Calculated properties

Fe1 Nb2 Pt1 Sn2 (I-42d) was studied in HSE, where its computed energy gap equals 1.1 eV. Experiment gives unstrained YNbO4 (C2/c) a band gap of 4.1 eV (powder, absorption edge and luminescence excitation). yttrium niobate (I4_1/amd) (under +3% shear between [100] and [001]) was studied in B1WC, where its computed energy gap equals 5.5 eV. In the lab, KBiS2 (R-3m) shows a band gap of 1.55 eV (powder, diffuse reflectance). potassium bismuth sulfide (P-3m1) was studied in LDA, where its computed energy gap equals 1.1 eV. Pd7Pb (Fm-3m) was studied in GGA-PBEsol, where its computed energy gap equals 0.0 eV.